Ga₄AuPd₃ (space group R3) by DFT (r2SCAN) -> atomic volume 15.2 A^3/atom
Ru₇Ni (space group P6̄m2), biaxial ε_∥ = -0.5%, (101̄0) plane by DFT (r2SCAN) -> atomic volume 13.2 A^3/atom
Sb₂O₃ (space group P2₁/c), biaxial ε_∥ = -1.2%, (010) plane by r2SCAN+D3(BJ) (remark: doubtful: it relaxed to a cell whose proportions differ from the given one's by over 8%) -> atomic volume 17.4 A^3/atom [measured: unstrained Sb2O3 (Fd-3m): volume 17.10 Å³/atom (diffraction)]
InBN2 (space group P-4m2), +3% uniaxial strain along [001] by mBEEF -> atomic volume 10.1 A^3/atom
NbPtCu (space group P-6m2) by hybrid DFT (HSE06) -> atomic volume 14.8 A^3/atom
SrCa2IrO6 (space group P21/c) by DFT (r2SCAN) -> atomic volume 13.7 A^3/atom
V₂NiO₅ (space group P1̄) by r2SCAN+U -> atomic volume 11.1 A^3/atom
AuSeO3 (space group P-1) by r2SCAN+rVV10 -> atomic volume 16.2 A^3/atom
Sc₂PTe (space group R3m) by DFT (r2SCAN) -> atomic volume 21.9 A^3/atom
AgCo2F6 (space group P-1) by r2SCAN+U -> atomic volume 12.8 A^3/atom
Hg₃SnSe₄ (space group I4̄2m) by DFT (r2SCAN) -> atomic volume 31.7 A^3/atom
Be₄CdTe₅ (space group I4̄m2) by DFT (r2SCAN) -> atomic volume 24.9 A^3/atom
AuNi₄Ti (space group F4̄3m), at 10 GPa by MACE-MPA-0 (machine-learned potential) -> atomic volume 12.2 A^3/atom
Heusler PbPd₂Sc by DFT (r2SCAN) -> atomic volume 18.3 A^3/atom
C₂₄H₁₆F₄I₂N₂ (space group P1̄) by r2SCAN+rVV10 -> atomic volume 11.0 A^3/atom [measured: volume 11.66 Å³/atom (173 K, diffraction)]
AgAuMgLa (space group R3m) by HSEsol -> atomic volume 23.1 A^3/atom
VWZr2C4 (space group R-3m) by DFT (PBEsol) -> atomic volume 11.0 A^3/atom
Cu₂Ni₉Fe (space group P4/mmm), uniaxial strain ε = +1.2% along [001] by EAM (force field) -> atomic volume 11.1 A^3/atom
Pt₂Mo (space group Immm) by DFT (r2SCAN) -> atomic volume 15.1 A^3/atom [measured: volume 14.77 Å³/atom (diffraction)]
AlGa₂P₃ (space group I4̄m2) by CHGNet 0.3.0 (machine-learned potential) -> atomic volume 20.9 A^3/atom
In₃P₂ (space group R3̄m) by GFN1-xTB (tight binding) -> atomic volume 21.9 A^3/atom
CdHfO3 (space group R-3), at 6 GPa by DFT (PBEsol) -> atomic volume 12.5 A^3/atom
CoUGe (space group P6₃/mmc) by DFT (PBEsol) -> atomic volume 15.7 A^3/atom
Al₃Mg₃N₅ (space group R3m) by DFT (r2SCAN) -> atomic volume 11.2 A^3/atom
VBaAsO₆ (space group P312) by DFT (PBEsol) -> atomic volume 13.8 A^3/atom
RhLi₄GeO₆ (space group C2) by DFT (r2SCAN) -> atomic volume 8.7 A^3/atom
ordered YIr₂Ge₀.₅Si₁.₅ (space group P4̄m2) by DFT (r2SCAN) -> atomic volume 16.8 A^3/atom
RhLaCa₂ (space group Pnma) by DFT (r2SCAN) -> atomic volume 31.4 A^3/atom
Cd₆S₂Se₃Te (space group P3m1) by Stillinger-Weber (force field) -> atomic volume 27.6 A^3/atom
Sc4Co7Ge6 (space group Im-3m) by r2SCAN+rVV10 -> atomic volume 13.8 A^3/atom
ε-SnCu₃ (space group Pmmn), uniaxial strain ε = -1.2% along [010] by DFT (PBEsol) -> atomic volume 13.8 A^3/atom [measured: unstrained SnCu3 (Pmmn): volume 14.05 Å³/atom (diffraction)]
SnSSe (space group Pccm) by PET-OMat-S+D3(BJ) (machine-learned potential) -> atomic volume 30.2 A^3/atom